DFT results

[r2SCAN] LaFe2Ni3 in P6/mmm, hexagonal: electronic density of states at the Fermi level N(EF) = 0.42 per eV per atom
[r2SCAN] PdTeSe in P21/m, monoclinic: hyperbolic bandwidth = 0.00 eV, average interband ε₂ between 800 and 2500 nm = 47
[r2SCAN] Na2ScF5 in Cmcm: CBM effective mass = 5.70 m₀
[MVS] Ag8SbAs2 in C2/m: density of states within about 0.4 eV of the Fermi energy = 0.211 states/eV per atom
[r2SCAN+rVV10] orthorhombic GeS in Pnma: E_f = -0.28 eV per atom [measured: formation enthalpy -69 kJ/mol (orthorhombic)]
[r2SCAN] Ni2HfSb in P63/mmc, hexagonal: average interband ε₂ between 800 and 2500 nm = 20
[r2SCAN] Nb2RhPt6 in C2/m, monoclinic: elastic tensor component C11 = 358 GPa, elastic tensor component C12 = 220 GPa, elastic tensor component C13 = 199 GPa, elastic tensor component C22 = 376 GPa, elastic tensor component C23 = 208 GPa, elastic tensor component C33 = 362 GPa
[LAK] L12 Pt3Sn: theoretical bandgap energy = 0.00 eV
[r2SCAN shifted to the HSE06 gap] strontium zirconate in R-3c, rhombohedral: static refractive index n(0) = 1.98, electronic contribution to the dielectric constant = 3.92, refractive index at a wavelength of 589 nm = 2.02, long-wavelength Δn = 0.027, refractive-index anisotropy at 589 nm = 0.029, constringence = 38
[r2SCAN+rVV10] amorphous Sb22Te59Se19 (remark: a learned potential made the glass): harmonic lattice specific heat CV at 100 K = 0.178 J g⁻¹ K⁻¹, harmonic lattice specific heat CV at 150 K = 0.195 J g⁻¹ K⁻¹, harmonic lattice specific heat CV at 200 K = 0.203 J g⁻¹ K⁻¹, harmonic lattice specific heat CV at 250 K = 0.206 J g⁻¹ K⁻¹, harmonic lattice specific heat CV at room temperature = 0.208 J g⁻¹ K⁻¹, harmonic lattice specific heat CV at 400 K = 0.210 J g⁻¹ K⁻¹
[PBEsol] BaMg2SeS2 in Immm, orthorhombic: Debye temperature from elastic constants = 317.9 K
[r2SCAN] Ba6Au3Zn in P21/m, monoclinic: E_f = -0.48 eV per atom
[r2SCAN] Rb4Cd2PbSn in Amm2, orthorhombic: mean Bader charge on rubidium atoms = 0.70 e, mean Bader charge on cadmium atoms = -0.29 e, mean Bader charge on lead atoms = -1.11 e, mean Bader charge on tin atoms = -1.11 e
[r2SCAN] LaInIrO6 in P-31c, trigonal: mean Ir spin magnetic moment including the spin polarization it induces = 2.83 μ_B
[r2SCAN+rVV10] FrHBrCl in Pm: CBM effective mass = 0.44 m₀
[PET-OMAD-S+D3(BJ) (machine-learned potential)] strontium sulfide in P63/mmc, hexagonal: volume = 25.9 Å^3/atom [measured: SrS (Fm-3m): volume 27.26 Å³/atom (diffraction)]
[PBEsol] Ag5F6 in C2/m, monoclinic, neutral silver vacancy (site 2 of 3), 33-atom supercell: average outward relaxation of the first-neighbor shell around the defect = -0.006 Å, largest atomic shift in the host crystal = 0.326 Å
[HSE06] NiC6N2H4Br2 in Pmc21, orthorhombic, (100) surface, outermost layer half a plane of Br, subsurface NiC6N2H4, from the bulk band edges: CBM depth below vacuum = 4.34 eV
[r2SCAN+U] NiP3O9 in Pccn, orthorhombic: effective mass of holes in the a direction = 1.8 m₀, mh* along b = 2.5 m₀
[HSE06] diamond-cubic germanium, substitutional phosphorus dopant adjacent to a substitutional phosphorus dopant: ε(+1/+2) − Ev = 0.23 eV, Ec − ε(+1/+2) = 0.52 eV, ε(0/+1) − Ev = 0.35 eV, donor ionization energy (0/+1) = 0.39 eV
[r2SCAN+rVV10] GaSn2Bi in R3m, rhombohedral: CIELAB lightness L* = 88, colour parameter a* = 3, b* value = -5, metric chroma C*ab = 6
[HSE06] Mg2CdZnS4 in I-42m, tetragonal, (101) surface, outermost layer half a plane of Mg, subsurface S, from the bulk band edges: CBM depth below vacuum = 3.18 eV
[r2SCAN with the coupling to phonons] Ca2LaRh in Cmcm: γ (r2SCAN, with SOC correction if any) = 4.27 mJ/(mol K²)
[r2SCAN+rVV10] film of Cs(110) (Im-3m) on YGe3(010) (Cmcm), coincidence cell 2: work of separation = 0.901 J/m2, minimum distance across the interface d_min = 3.36 Å, ΔΦ (film relative to the substrate) = -2.54 eV